- CuScSe<sub>2</sub> in No. 12: r2SCAN energy above hull 0.0 meV/atom, cohesive energy 4.54 eV/atom, density 5.33 g/cm³ [experimental value: CuScSe2 (trigonal, P-3): density = 5.39 g/cm³ (X-ray)]
- SrAg<sub>3</sub>Al<sub>2</sub> in No. 191, uniaxial ε_[0001] = +3%, ε<sub>⊥</sub> = 0: HSE06 density of states within about 0.2 eV of the Fermi level 0.359 states/eV per atom, uniaxial stress, positive in tension 4.079 GPa
- KCu<sub>3</sub>Te<sub>2</sub> in No. 12, (001) facet: r²SCAN+rVV10 surface energy 0.37 J/m2
- Au<sub>2</sub>AgAl in No. 12, in the Au<sub>2</sub>AgZn lattice: BEEF-vdW density of states within about 0.2 eV of the Fermi level 0.285 states/eV per atom, mean Fermi velocity 10.30 10⁵ m/s, Drude plasma energy (mean over directions) 7.317 eV, resistivity times mean free path, ρλ (mean over directions) 10.71 10⁻¹⁶ Ω m²
- Pt<sub>7</sub>NiGe<sub>4</sub> in No. 12: PBEsol formation energy -0.34 eV/atom
- Ba9Ca3Mo4N16 in P21: r2SCAN energy above hull 8 meV/atom, cohesive energy 5.00 eV/atom, density 5.15 g/cm³
- Ca<sub>3</sub>PbS<sub>4</sub> in No. 12: HSE06 calculated least direct gap 3.02 eV, calculated band gap with spin-orbit coupling 2.85 eV
- UO<sub>2</sub>Cl<sub>2</sub> in No. 62: r2SCAN highest phonon frequency 994 cm-1, highest longitudinal phonon frequency at gamma 994 cm-1, mean phonon frequency 260 cm-1, Debye temperature of the mean phonon frequency 499 K, widest phonon gap 426 cm-1, zero point energy 48.4 meV/atom
- Ti<sub>2</sub>Pd<sub>3</sub>Ag in No. 99, platinum-for-silver substitution (Pt<sub>Ag</sub>), 1 out of 4: LDA (remark: doubtful: it includes the strain energy of another functional's geometry) substitution energy -1.38 eV
- amorphous Ge<sub>0.5</sub>Ti<sub>0.5</sub>O<sub>1.45</sub>N<sub>0.36</sub> on Si: r2SCAN (remark: a learned potential made the glass; this method failed its lab check) insulator density 3.577 g/cm³, insulator's optical permittivity 3.933
- Ag2HgI4 in P-42m, Hg vacancy, in equilibrium with the phases into which the crystal would decompose: r²SCAN+rVV10 with HSE06 band edges (remark: further charges may be stable) formation energy with Fermi level in mid gap 1.25 eV
- Hg<sub>3</sub>SeS<sub>2</sub> in No. 9, hole carriers: r²SCAN+SOC (remark: The undoped crystal's own electrons and holes change the coefficient by 10 μV/K or more up to 10¹⁹ per cm³ at 300 K, up to 10²⁰ at 600 K and up to 10²⁰ at 900 K, and the second set's often at heavier doping and lower temperature too. Those values, of which some even have their sign reversed, hang on the overlap, and on giving electrons and holes the same relaxation time. r2SCAN can close a real gap) Seebeck coefficient at 600 K (doping 1e+18 per cm³) -33 μV/K, Seebeck coefficient at 600 K (doping 1e+19 per cm³) 20 μV/K, Seebeck coefficient at 600 K (doping 1e+20 per cm³) 208 μV/K, Seebeck coefficient at 600 K (doping 1e+21 per cm³) 95 μV/K
- NaN<sub>3</sub> in No. 140: PET-MAD-S 1.6 (machine-learned potential) bulk modulus 32 GPa [experimental value: NaN3 (C2/m): bulk modulus = 17.56 GPa (equation of state)]
- orthorhombic perovskite KMnF<sub>3</sub> in No. 62: r²SCAN+U energy above hull 0.0 meV/atom, density 3.42 g/cm³ [experimental value: KMnF3 (perovskite, Pm-3m): density = 3.42 g/cm³]
- wurtzite AlAs in P63mc, O on As's site, in the growth that favours it most: r²SCAN with HSE06 band edges formation energy with Fermi level at valence band top (charge +1) 1.70 eV, formation energy with Fermi level at valence band top (charge 0) 3.01 eV, formation energy with Fermi level at valence band top (charge -1) 4.42 eV, formation energy with Fermi level at valence band top (charge -2) 7.02 eV, formation energy with Fermi level at valence band top (charge -3) 9.81 eV
- SrMg<sub>3</sub>Ir in No. 129, 193Ir Mössbauer resonance: r2SCAN isomer shift against Ir metal (Ir) 0.92 mm/s